First-principles data

Within HSE, NiCrF6 (I4/m) is found to have an atomic volume of 13.4 Å^3/atom. rhombohedral rubidium germanium tribromide was studied in r²SCAN, where its atomic volume equals 36.1 Å^3/atom. In experiments on RbGeBr3 (Pna21), the volume is 34.80 Å³/atom (diffraction). Within r2SCAN+U, triclinic W$_2$Mo$_2$N$_3$F$_9$ (P1) is found to have an atomic volume of 15.4 Å^3/atom. Within GGA-PBEsol, hexagonal scandium monosulphide (P6$_3$/mmc) is found to have an atomic volume of 17.4 Å^3/atom. Measurements on ScS (Fm-3m) find a volume of 17.23 Å³/atom (diffraction).